Calculated properties

Q: What does r2SCAN give for Ag2CoY8 (#8)?
A: The ΔE_hull is 92 meV per atom, the cohesive energy is 4.00 eV per atom, the total DOS at the Fermi energy is 0.77 per eV per atom, the bare Sommerfeld coefficient is 19.9 mJ/(mol K²) and the ρ_calc is 5.36 g cm⁻³.

Q: What does r2SCAN give for AlSO4F (#15)?
A: The phonon entropy S_ph(50 K) is 4.2 J/(mol K), the phonon entropy S_ph(100 K) is 18.9 J/(mol K), the phonon entropy S_ph(200 K) is 58.1 J/(mol K), the phonon entropy S_ph(298 K) is 95.9 J/(mol K), the phonon entropy S_ph(600 K) is 186.9 J/(mol K) and the phonon entropy S_ph(1000 K) is 266.7 J/(mol K).

Q: What does r2SCAN give for Au5Sc3 (#123)?
A: The ΔE_hull is 9 meV per atom, the cohesive energy is 4.51 eV per atom, the total DOS at the Fermi energy is 0.45 per eV per atom, the bare Sommerfeld coefficient is 8.40 mJ/(mol K²), the ρ_calc is 12.5 g cm⁻³ and the E_form (SOC) is -0.884 eV per atom.

Q: What does PBEsol+DMFT give for ordered Fe2Ga0.5Al2.5 (110) (#123) (4.1 Å thick layer)?
A: The electronic specific heat coefficient is 78.75 mJ/(mol K²).

Task: estimate the r2SCAN result for Lu2GeO5 (#15).
Answer: heat capacity C_v at 50 K 31.2 J/(mol K), heat capacity C_v at 100 K 72.8 J/(mol K), heat capacity C_v at 200 K 124.8 J/(mol K), heat capacity C_v at 298 K 152.8 J/(mol K), heat capacity C_v at 600 K 184.0 J/(mol K) and heat capacity C_v at 1000 K 193.6 J/(mol K)

Q: What does r2SCAN+rVV10 give for Co(C10H8N2)(C2O4) (#5)?
A: The phonon entropy S_ph(50 K) is 38 J/(mol K), the phonon entropy S_ph(100 K) is 94 J/(mol K), the phonon entropy S_ph(200 K) is 200 J/(mol K), the phonon entropy S_ph(298 K) is 294 J/(mol K), the phonon entropy S_ph(600 K) is 540 J/(mol K) and the phonon entropy S_ph(1000 K) is 791 J/(mol K).

Task: estimate the r2SCAN result for GaAu2Y3 (#123).
Answer: ΔE_hull 61 meV per atom, cohesive energy 4.51 eV per atom, total DOS at the Fermi energy 0.53 per eV per atom, bare Sommerfeld coefficient 7.50 mJ/(mol K²), ρ_calc 8.80 g cm⁻³ and E_form (SOC) -0.849 eV per atom

Task: estimate the r2SCAN result for Pd4NaAs3 (#44).
Answer: ΔE_hull 36 meV per atom, cohesive energy 3.68 eV per atom, total DOS at the Fermi energy 0.44 per eV per atom, bare Sommerfeld coefficient 8.32 mJ/(mol K²) and ρ_calc 7.88 g cm⁻³

Task: estimate the PBEsol+DMFT result for hcp columbium (Nb).
Answer: electronic specific heat coefficient 3.780 mJ/(mol K²)
In the lab, Nb (bcc, Im-3m) shows a Sommerfeld coefficient of 7.79 mJ/(mol K²).

Task: estimate the r2SCAN+rVV10 result for Nb3In2S6 (#155).
Answer: ΔE_hull 18 meV per atom, cohesive energy 5.12 eV per atom, total DOS at the Fermi energy 0.27 per eV per atom, bare Sommerfeld coefficient 6.9 mJ/(mol K²) and ρ_calc 4.92 g cm⁻³

Task: estimate the r2SCAN result for Ba3LaAl8 (R3m).
Answer: ΔE_hull 58 meV per atom, cohesive energy 3.53 eV per atom, total DOS at the Fermi energy 0.39 per eV per atom, bare Sommerfeld coefficient 10.9 mJ/(mol K²) and ρ_calc 4.30 g cm⁻³

Q: What does r2SCAN give for Ga3Ta5 (#140)?
A: The ΔE_hull is 18 meV per atom, the cohesive energy is 6.36 eV per atom, the total DOS at the Fermi energy is 0.52 per eV per atom, the bare Sommerfeld coefficient is 9.92 mJ/(mol K²), the ρ_calc is 13.9 g cm⁻³ and the E_form (SOC) is -0.333 eV per atom.
In the lab, it shows a formation enthalpy of -226.4 kJ/mol, or -0.2933 eV/atom (powder, direct synthesis calorimetry at 1373 K).

Task: estimate the r2SCAN result for CuNi2FeN (#123).
Answer: ΔE_hull 55 meV per atom, cohesive energy 4.57 eV per atom, total DOS at the Fermi energy 0.53 per eV per atom, bare Sommerfeld coefficient 6.20 mJ/(mol K²) and ρ_calc 7.97 g cm⁻³

Q: What does r2SCAN give for Sc4Mn2In3C3 (C2/c)?
A: The ΔE_hull is 14 meV per atom, the cohesive energy is 4.87 eV per atom, the total DOS at the Fermi energy is 0.12 per eV per atom, the bare Sommerfeld coefficient is 3.5 mJ/(mol K²) and the ρ_calc is 5.60 g cm⁻³.

Task: estimate the r2SCAN+rVV10 result for Sr2C2At (#15).
Answer: ΔE_hull 0.0 meV per atom, total DOS at the Fermi energy 0.52 per eV per atom, bare Sommerfeld coefficient 6.10 mJ/(mol K²), ρ_calc 5.14 g cm⁻³ and E_form (SOC) -0.592 eV per atom

Q: What does r2SCAN give for strontium metasilicate (SrSiO3) (#33)?
A: The heat capacity C_v at 50 K is 17.0 J/(mol K), the heat capacity C_v at 100 K is 40.5 J/(mol K), the heat capacity C_v at 200 K is 69.5 J/(mol K), the heat capacity C_v at 298 K is 87.0 J/(mol K), the heat capacity C_v at 600 K is 110.5 J/(mol K) and the heat capacity C_v at 1000 K is 119.0 J/(mol K).
Experimentally, SrSiO3 (C2/c) has a heat capacity of 88.5 J/(mol K) (298.15 K, evaluated compilation).

Task: estimate the PBEsol+DMFT result for TaW2Mo5 (P42/mmc).
Answer: electronic specific heat coefficient 10.456 mJ/(mol K²)

Task: estimate the r2SCAN result for Cu2La3Si3 (#63).
Answer: ΔE_hull 47 meV per atom, cohesive energy 4.86 eV per atom, total DOS at the Fermi energy 0.78 per eV per atom, bare Sommerfeld coefficient 14.72 mJ/(mol K²) and ρ_calc 5.78 g cm⁻³

Q: What does r2SCAN give for Cu2Sr3Ge3 (#63)?
A: The ΔE_hull is 38 meV per atom, the cohesive energy is 3.60 eV per atom, the total DOS at the Fermi energy is 0.55 per eV per atom, the bare Sommerfeld coefficient is 10.32 mJ/(mol K²) and the ρ_calc is 5.13 g cm⁻³.

Task: estimate the r2SCAN result for AlTaGe (#43).
Answer: ΔE_hull 17 meV per atom, cohesive energy 5.44 eV per atom, total DOS at the Fermi energy 0.28 per eV per atom, bare Sommerfeld coefficient 1.98 mJ/(mol K²), ρ_calc 9.68 g cm⁻³ and E_form (SOC) -0.297 eV per atom

Task: estimate the PBEsol+DMFT result for Al6W2Ti (#21) (under 12 GPa pressure).
Answer: electronic specific heat coefficient 19.485 mJ/(mol K²)

Task: estimate the r2SCAN+rVV10 result for amorphous Si74B26 oxide (remark: a learned potential made the glass; the cells have voids).
Answer: S_vib(300 K) 1.65 k_B per atom and E_ZPE 111 meV per atom

Q: What does r2SCAN give for Mo14NbZr (#65)?
A: The ΔE_hull is 26 meV per atom, the cohesive energy is 5.71 eV per atom, the total DOS at the Fermi energy is 0.51 per eV per atom, the bare Sommerfeld coefficient is 19.0 mJ/(mol K²) and the ρ_calc is 9.85 g cm⁻³.

Task: estimate the PBEsol+DMFT result for Cu3Pd2Y2 (100) (#12) (13.3 Å thick layer).
Answer: electronic specific heat coefficient 8.057 mJ/(mol K²)